Computed values

Task: estimate the DFT-r2SCAN result for Sc3MnC4 (space group Immm).
Answer: cell volume per atom 11 Å³/atom

Q: What does DFT-r2SCAN give for Na3Tm2ScO6 (space group C2/m)?
A: The cell volume per atom is 13 Å³/atom.

Q: What does rVV10 give for C11H20N2Se3 (space group P1)?
A: The cell volume per atom is 10 Å³/atom.

Q: What does r²SCAN+rVV10 give for RbLi2VS4 (space group Ama2)?
A: The cell volume per atom is 25 Å³/atom.

Task: estimate the DFT-r2SCAN result for ScZrNi (space group P4/mbm).
Answer: cell volume per atom 19 Å³/atom

Task: estimate the DFT (LDA) result for Rb2MgI2Cl2 (space group I4/mmm).
Answer: cell volume per atom 37 Å³/atom

Q: What does DFT-r2SCAN give for Na2SrGeBr6 (space group R3)?
A: The cell volume per atom is 32 Å³/atom.

Task: estimate the DFT-r2SCAN result for RaRhCuH6 (space group R3m).
Answer: cell volume per atom 12 Å³/atom

Q: What does CHGNet 0.3.0 (machine-learned potential) give for YAgO2 (space group P63/mmc) (at 12 GPa)?
A: The cell volume per atom is 15 Å³/atom.

Q: What does DFT-r2SCAN give for Fr2KYbF6 (space group Fm-3m)?
A: The cell volume per atom is 21 Å³/atom.

Q: What does DFT-r2SCAN give for YSc2Al9 (space group P4/mmm)?
A: The cell volume per atom is 18 Å³/atom.

Q: What does SCAN give for LaNi2P2 (space group I4/mmm)?
A: The cell volume per atom is 15 Å³/atom.
Measurements on LaNi2P2 (I4/mmm) find a volume of 15.47 Å³/atom (diffraction).